DFT results

Calculations on ordered Cd0.5Zn0.5Se [R3m] with PBEsol yield a lowest zone-center optical phonon frequency (negative if imaginary) of 39.76 cm-1, an αV/3 (300 K) of 6.161 ppm/°C, a mode-averaged Grüneisen parameter at T = 300 K of 0.669, a constant-pressure heat capacity at 300 K of 47.96 J/(mol K) and a standard entropy at 298.15 K of 79.38 J/(mol K).

When PdTe2 (Cd(OH)2 (C6) type, P-3m1) at ambient pressure is measured, the linear thermal expansion coefficient is 12 10⁻⁶/K (along a, 293 to 847 K, high-temperature X-ray diffraction). When PdTe2 (hexagonal, P-3m1) at ambient pressure is measured, the standard entropy is 126.6 J/(mol K) (298 K). When PdTe2 (merenskyite, P-3m1) at ambient pressure is measured, the heat capacity is 76.6 J/(mol K) (298.15 K). With PBEsol, we obtain for merenskyite (palladium ditelluride) (PdTe2) (at 2 GPa) a lowest zone-center optical phonon frequency (negative if imaginary) of 84.17 cm-1, an αV/3 (300 K) of 10.91 ppm/°C, a mode-averaged Grüneisen parameter at T = 300 K of 1.532, a constant-pressure heat capacity at 300 K of 74.49 J/(mol K) and a standard entropy at 298.15 K of 122.19 J/(mol K).

With PBEsol, we obtain for cobalt antimony sulfide (CoSbS) [P2_13] a lowest zone-center optical phonon frequency (negative if imaginary) of 113.1 cm-1, an αV/3 (300 K) of 8.447 ppm/°C, a mode-averaged Grüneisen parameter at T = 300 K of 1.472, a constant-pressure heat capacity at 300 K of 67.71 J/(mol K) and a standard entropy at 298.15 K of 77.13 J/(mol K).

Measurements on NiAs (P63/mmc) at ambient pressure find a standard entropy of 45.4 J/(mol K) (298.15 K). With PET-OMAD-S (machine-learned potential), we obtain for nickeline (NiAs) [P63/mmc] (at 2 GPa) a lowest zone-center optical phonon frequency (negative if imaginary) of 135.9 cm-1, an αV/3 (300 K) of 12.77 ppm/°C, a mode-averaged Grüneisen parameter at T = 300 K of 2.045, a constant-pressure heat capacity at 300 K of 48.02 J/(mol K) and a standard entropy at 298.15 K of 67.10 J/(mol K).

Experimentally, V3Sn (Pm-3n) has a standard entropy of 124.7 J/(mol K) (cubic, 298 K). Calculations on A15 V3Sn [Pm-3n] with PBEsol yield a lowest zone-center optical phonon frequency (negative if imaginary) of 93.05 cm-1, an αV/3 (300 K) of 8.607 ppm/°C, a mode-averaged Grüneisen parameter at T = 300 K of 1.710, a constant-pressure heat capacity at 300 K of 97.28 J/(mol K) and a standard entropy at 298.15 K of 120.04 J/(mol K).

Calculations on matlockite-type BaFCl [P4/nmm] (at 6 GPa) with PBEsol yield a lowest zone-center optical phonon frequency (negative if imaginary) of 84.18 cm-1, an αV/3 (300 K) of 12.69 ppm/°C, a mode-averaged Grüneisen parameter at T = 300 K of 1.548, a constant-pressure heat capacity at 300 K of 70.77 J/(mol K) and a standard entropy at 298.15 K of 95.34 J/(mol K).

Calculations on VFe2In [Fm-3m] with PET-OMAD-S (machine-learned potential) yield a lowest zone-center optical phonon frequency (negative if imaginary) of 178.9 cm-1, an αV/3 (300 K) of 9.819 ppm/°C, a mode-averaged Grüneisen parameter at T = 300 K of 2.101, a constant-pressure heat capacity at 300 K of 93.00 J/(mol K) and a standard entropy at 298.15 K of 111.80 J/(mol K).

Calculations on GaBNP [P3m1] with PET-OMAD-S (machine-learned potential) yield a lowest zone-center optical phonon frequency (negative if imaginary) of 150.7 cm-1, an αV/3 (300 K) of 4.068 ppm/°C, a CTE perpendicular to c at 300 K of 4.063 ppm/°C, a c-axis coefficient of thermal expansion (CTE) at 300 K of 4.078 ppm/°C, a mode-averaged Grüneisen parameter at T = 300 K of 0.820 and a constant-pressure heat capacity at 300 K of 66.92 J/(mol K).

Experiment gives ReB2 (P63/mmc) a linear thermal expansion coefficient of 4.8 10⁻⁶/K (along c, 300 K, high-temperature X-ray powder diffraction) and a linear thermal expansion coefficient of 4.5 10⁻⁶/K (in the basal plane, 300 K, high-temperature X-ray powder diffraction). Calculations on hexagonal rhenium diboride (ReB2) [P6_3/mmc] with PBEsol yield a lowest zone-center optical phonon frequency (negative if imaginary) of 152.2 cm-1, an αV/3 (300 K) of 3.691 ppm/°C, a CTE perpendicular to c at 300 K of 3.712 ppm/°C, a c-axis coefficient of thermal expansion (CTE) at 300 K of 3.648 ppm/°C, a mode-averaged Grüneisen parameter at T = 300 K of 1.371 and a constant-pressure heat capacity at 300 K of 47.04 J/(mol K).

When FeS2 (Pa-3) is measured, the linear thermal expansion coefficient is 9.25 10⁻⁶/K (283 to 338 K, precision X-ray powder diffraction), the Grüneisen parameter is 1.47 (298 K, from measured expansion, compressibility, heat capacity), the heat capacity is 62.2 J/(mol K) (pyrite, 298 K) and the standard entropy is 53 J/(mol K) (pyrite, 298 K). Calculations on pyrite iron disulphide (FeS2) with PBEsol yield a lowest zone-center optical phonon frequency (negative if imaginary) of 222.0 cm-1, an αV/3 (300 K) of 7.216 ppm/°C, a mode-averaged Grüneisen parameter at T = 300 K of 1.499, a constant-pressure heat capacity at 300 K of 60.78 J/(mol K) and a standard entropy at 298.15 K of 49.77 J/(mol K).

Calculations on LiPd2Sn [Fm-3m] with PBEsol yield a lowest zone-center optical phonon frequency (negative if imaginary) of 120.0 cm-1, an αV/3 (300 K) of 13.85 ppm/°C, a mode-averaged Grüneisen parameter at T = 300 K of 2.063, a constant-pressure heat capacity at 300 K of 95.76 J/(mol K) and a standard entropy at 298.15 K of 140.64 J/(mol K).

Calculations on zircon-type scandium arsenate (ScAsO4) [I4_1/amd] with PBEsol yield a lowest zone-center optical phonon frequency (negative if imaginary) of 82.72 cm-1, an αV/3 (300 K) of 4.619 ppm/°C, a mode-averaged Grüneisen parameter at T = 300 K of 0.805, a constant-pressure heat capacity at 300 K of 109.80 J/(mol K) and a standard entropy at 298.15 K of 105.96 J/(mol K).

Experimentally, PtBi2 (α) has a linear thermal expansion coefficient of 11 10⁻⁶/K (293 K). Calculations on cubic platinum dibismuthide (PtBi2) with PBEsol yield a lowest zone-center optical phonon frequency (negative if imaginary) of 41.74 cm-1, an αV/3 (300 K) of 10.47 ppm/°C, a mode-averaged Grüneisen parameter at T = 300 K of 1.852, a constant-pressure heat capacity at 300 K of 75.33 J/(mol K) and a standard entropy at 298.15 K of 139.62 J/(mol K).

With PET-OMAD-S (machine-learned potential), we obtain for AuGa2 [Fm-3m] a lowest zone-center optical phonon frequency (negative if imaginary) of 140.5 cm-1, an αV/3 (300 K) of 15.29 ppm/°C, a mode-averaged Grüneisen parameter at T = 300 K of 1.805, a constant-pressure heat capacity at 300 K of 74.40 J/(mol K) and a standard entropy at 298.15 K of 128.61 J/(mol K).

With PET-OMAD-S (machine-learned potential), we obtain for MgZn2Te3 [P3m1] a lowest zone-center optical phonon frequency (negative if imaginary) of 35.24 cm-1, an αV/3 (300 K) of 7.546 ppm/°C, a CTE perpendicular to c at 300 K of 10.84 ppm/°C, a c-axis coefficient of thermal expansion (CTE) at 300 K of 0.952 ppm/°C, a mode-averaged Grüneisen parameter at T = 300 K of 0.731 and a constant-pressure heat capacity at 300 K of 143.70 J/(mol K).

With PET-OMAD-S (machine-learned potential), we obtain for matlockite (PbFCl) [P4/nmm] a lowest zone-center optical phonon frequency (negative if imaginary) of 45.32 cm-1, an αV/3 (300 K) of 31.66 ppm/°C, a CTE perpendicular to c at 300 K of 33.51 ppm/°C, a c-axis coefficient of thermal expansion (CTE) at 300 K of 27.97 ppm/°C, a mode-averaged Grüneisen parameter at T = 300 K of 2.554 and a constant-pressure heat capacity at 300 K of 76.86 J/(mol K).